Simulation summary

Compound, Symmetry, Case, Theory, Remark, Result, measured
half-Heusler MgCuSb, -, +1.5% isotropic strain within the (001) plane, PBEsol+D3(BJ), -, volume 19 Å³/atom, unstrained MgCuSb (F-43m): volume 19.55 Å³/atom (diffraction)
Ga2Al4N3P3, Cm, +1% biaxial strain in the (100) plane, r²SCAN, -, "energy relative to the unstrained cell 2.347 meV/atom; mean in-plane stress, positive in tension 2.536 GPa", -
Pd3CuGa4, R3, -, r²SCAN, -, mean interband ε2 from 800 to 2500 nm 25, -
HfPt2Cu, Pmmn, -, MACE-MPA-0 (machine-learned potential), -, bulk modulus 194 GPa, -
La3MgAg4, P4/mmm, -, r²SCAN, -, nearest neighbours (La–Ag) 3.14 Å; nearest neighbours (Mg–Ag) 3.14 Å, -
Sc3MgAl12, P4/mmm, -, r²SCAN, -, mean Bader charge (Sc) 1.27 e; mean Bader charge (Mg) 1.58 e; mean Bader charge (Al) -0.45 e, -
Dy3WO6(BO3), P63, -, r²SCAN, signs depend on the cell's orientation, electrons' part of the Pockels coefficient (r33) 0.23 pm/V; electrons' part of the Pockels coefficient (r13) -0.04 pm/V; electrons' part of the Pockels coefficient (r41) 0.00 pm/V; electrons' part of the Pockels coefficient (r51) -0.04 pm/V, -
MgRuGa, Pmmm, -, r²SCAN, -, quadrupole coupling size (Ru) 115 MHz; highest NQR line (Ru) 31.4 MHz; field gradient Vzz (Ga) 15.5 ×10²¹ V/m²; field gradient's asymmetry (Ga) 0.87; quadrupole coupling size (Ga) 64.3 MHz; highest NQR line (Ga) 35.9 MHz, -
CaAl2(CO3)2(OH)4·4H2O, P-1, -, r²SCAN+rVV10, -, hole mass (along a) 3.4 m_e; hole mass (at 4° from b) 32 m_e, -
1L antimonene on a TiSe2 electrode, -, -, r²SCAN+rVV10 with HSE06 band edges, "this method failed a lab check: a barrier's change between two contacts, against spectra", electron barrier 1.59 eV; hole barrier -0.120 eV, -
ZrRuIrSi2, I-4m2, -, PBEsol+DMFT, -, calculated band gap 0.0 eV, -
La2InF2, I4/mmm, -, r²SCAN, -, states at the Fermi level per eV per atom of its element (La 5d) 0.68; states at the Fermi level per eV per atom of its element (La 4f) 0.11; states at the Fermi level per eV per atom of its element (In 5s) 0.012; states at the Fermi level per eV per atom of its element (In 5p) 0.28; states at the Fermi level per eV per atom of its element (F 2p) 0.019, -
Na5GaGe2, P21/m, -, HSE06 with spin–orbit coupling, -, undoped carriers of each sign (300 K) 5.3e+15 per cm³; undoped carriers of each sign (600 K) 6.8e+17 per cm³; undoped carriers of each sign (900 K) 5e+18 per cm³, -
ZrMn5Ga7, Imm2, -, r²SCAN, -, mean Bader basin volume (Zr) 15.6 Å³; mean Bader basin volume (Mn) 12.8 Å³; mean Bader basin volume (Ga) 16.5 Å³, -
K2Gd4Cu4S9, C2/m, -, r²SCAN, -, electron mass (along b) 0.37 m_e; electron mass (along a) 1.2 m_e, -
ZrO2, P42/nmc, interstitial sodium (Na(i)), r²SCAN with HSE06 band edges, further charges may be stable, transition level above valence band (+1/0) 5.24 eV; transition level below conduction band (+1/0) 0.46 eV, -
Co2CrO5, C2/c, -, r²SCAN+U shifted to the HSE06 gap, -, calculated onset above band gap 0.00 eV; onset of direct absorption at 10 per μm 1.57 eV; efficiency of an ideal solar cell 0.5 μm thick by direct absorption 31.7 %, -
Mg2CdS3, Fdd2, -, r²SCAN, -, highest phonon frequency 407 cm-1; highest longitudinal phonon frequency at gamma 407 cm-1; mean phonon frequency 224 cm-1; Debye temperature of the mean phonon frequency 430 K; widest phonon gap 24 cm-1; zero point energy 41.6 meV/atom, -
BaFe2O6, P-31m, -, PET-OMat-S (machine-learned potential), not the ground state, volume 14 Å³/atom, -
AlN, -, carbon–oxygen defect pair (C(N)–O(N)), HSE, C_N(+5) may not be converged, binding energy (positive if they attract) (Fermi level at the valence band's top) -1.31 eV, -
ScCoRuP2, I-4m2, -, r²SCAN, -, reflectance (450 nm) 43 %; reflectance (550 nm) 46 %; reflectance (633 nm) 49 %; reflectance (650 nm) 49 %, -
Ag2TeO3 (001) surface, P21/c, 3.6 Å thick film, GGA-PBEsol, -, calculated band gap 1.9 eV, -
MnFe2NiN, P4/mmm, -, r²SCAN, -, field gradient Vzz (Ni) 0.06 ×10²¹ V/m²; field gradient's asymmetry (Ni) 0.00; quadrupole coupling size (Ni) 0.222 MHz; highest NQR line (Ni) 0.111 MHz; field gradient Vzz (N) 0.15 ×10²¹ V/m²; field gradient's asymmetry (N) 0.00, -
Hf2Ti2IrCu, P4/mmm, -3.6% isotropic strain within the (001) plane, HSE, -, calculated band gap 0.0 eV, -
V3Mo3Sb2, R32, -, SevenNet-l3i5 (machine-learned potential), -, elastic constant C44 57.28 GPa; Poisson's ratio (Hill average) 0.381; longitudinal speed of sound in a polycrystal 5.316 km/s; transverse speed of sound in a polycrystal 2.328 km/s; elastic Debye temperature 311.9 K, -
Ta4Nb2W5, P-1, -, r²SCAN, -, reflectance (450 nm) 52 %; reflectance (550 nm) 54 %; reflectance (633 nm) 57 %; reflectance (650 nm) 58 %, -
CaMg3Ga4, P4/mmm, -, r²SCAN, -, field gradient Vzz (Ca) -0.95 ×10²¹ V/m²; field gradient's asymmetry (Ca) 0.00; quadrupole coupling size (Ca) 0.934 MHz; highest NQR line (Ca) 0.200 MHz; field gradient Vzz (Ga) 1.53 ×10²¹ V/m²; field gradient's asymmetry (Ga) 0.80, -
Li2Ca3MgSi2N6, C2/m, -, r²SCAN, -, energy of formation -1.2 eV/atom, -
"hexagonal NbN(10-10)/CuPN2(101) interface, coincidence cell 2", -, -, r²SCAN+rVV10, -, shortest distance across 1.85 Å; interface dipole 0.322 eV, -
stannite Cu2HgGeS4, I-42m, -1% biaxial strain in the (110) plane, GAM, -, calculated band gap 0.3 eV, "unstrained Cu2HgGeS4 (high-temperature orthorhombic, Pmn21): band gap 1.6 eV"
Ir4CuAuZn6, P2/m, -, r²SCAN+SOC, -, density of states within about 0.4 eV of the Fermi level 0.260 states/eV per atom; energy relative to the C2/m order -5.133 meV/atom, -
CaTiTeO6, P312, -, r²SCAN, signs depend on the cell's orientation, piezoelectric strain coefficient (d14) 3.4 pC/N; piezoelectric strain coefficient (d22) 1.2 pC/N, -